{"compound": "3R-WS2", "system": "-2.4% uniaxial strain along [1-100]", "method": "PET-OMAD-S+D3(BJ) (machine-learned potential)", "volume [Å³ per atom]": 16.2, "experiment": "unstrained WS2 (R3m): volume 17.74 Å³/atom (diffraction)"}